Simulation summary

Compound; Symmetry; System; Functional; Remark; Result; experiment
hexagonal B2Nb; -; -; r²SCAN; -; "⟨q_Bader⟩(Nb) 1.41 e; ⟨q_Bader⟩(B) -0.71 e"; -
orthorhombic AlGaN2; Pmc21; -; Boltzmann equation in r2SCAN; -; "ratio of coherence conductivity κc to total lattice thermal conductivity κL at 300 K (BTE with the r2SCAN functional) 0.06 %; κph anisotropy ratio (max/min, 300 K, r2SCAN-BTE) 1.26; lowest directional κL at 300 K (r2SCAN, phonon BTE) 124.42 W/(m K); mean ratio of phonon line width to phonon frequency at 300 K (DFT-BTE, r2SCAN) 0.31 %; average κL (r2SCAN, 300 K) 135.4 W/(m K)"; -
Ti2Cr4C3As3; C2/c; -; r²SCAN; -; "arsenic 4s occupation number per atom 1.6; occupied As 4s band center relative to the Fermi level -11.83 eV; arsenic 4p occupation number per atom 3.7; occupied As 4p band center relative to the Fermi level -4.02 eV"; -
cubic K2MgO6Pu; Fm-3m; -; r2SCAN shifted to the HSE06 gap+SOC; -; "α at 589 nm (direct transitions only) 9.8 per μm; ideal solar cell efficiency for a 0.5 μm thick absorber with direct absorption only 23.2 %"; -
anatase-type TiO2(101) covered by Ni(111); -; -; r2SCAN+rVV10 with HSE06 band edges; -; Schottky barrier to the conduction band 0.20 eV; Ni on TiO2 (rutile): Schottky barrier for electrons 1.1 eV (film, 298 K, effective barrier, thermally grown oxide on Ti, current-voltage)
tetragonal CdI6Tl4; P4/mnc; -; r2SCAN+rVV10; -; bulk modulus K 19 GPa; -
tetragonal Ag5Cu4; I4/mmm; -; r²SCAN; -; density of states within about 0.2 eV of the Fermi energy 0.288 states/eV per atom; -
rhombohedral O6SbScZn2; R3; uniaxially strained by +3.6% along [0001]; PBEsol; -; εs 21; -
NaMgH3; Pnma; -; r²SCAN; -; "F_vib(50 K) 116 meV atom⁻¹; F_vib(100 K) 115 meV atom⁻¹; F_vib(200 K) 108 meV atom⁻¹; F_vib(298 K) 96 meV atom⁻¹; F_vib(600 K) 32 meV atom⁻¹; F_vib(1000 K) -99 meV atom⁻¹"; -
orthorhombic AlCo6Sn5; Cmmm; antiferromagnetic order between adjacent (001) planes; r²SCAN; -; "density of states within about 0.4 eV of the Fermi energy 0.387 states/eV per atom; maximum local spin moment 1.048 Bohr magnetons; energy relative to the ferromagnetically initialized state 65.90 meV per Co atom"; -
rhombohedral In9Sr5; R-3m; -; r²SCAN; -; E_form -0.5 eV per atom; -
cubic CGaLa3; Pm-3m; in the Gd3GaC lattice; PBEsol; -; lowest optical phonon frequency at Γ (imaginary shown as negative) -211.1 cm^-1; -
monoclinic CuIrMnO6; C2/c; -; r2SCAN+U; -; volume per atom 10 A^3/atom; -
Ir2In3; Immm; -; r²SCAN; -; "iridium 5d occupation number per atom 8.1; occupied Ir 5d band center relative to the Fermi level -2.74 eV; indium 5s occupation number per atom 1.0; occupied In 5s band center relative to the Fermi level -6.26 eV; indium 5p occupation number per atom 2.0; occupied In 5p band center relative to the Fermi level -4.22 eV"; -
zinc-blende ZnS; F-43m; -; PBE; without LO-TO splitting; top zone-centre optical mode 260 cm^-1; highest zone-centre phonon 277 cm⁻¹ (Raman scattering at room temperature)
Cs2NaAsCl6; Fm-3m; -; PBEsol; -; lowest optical phonon frequency at Γ (imaginary shown as negative) 31.41 cm^-1; -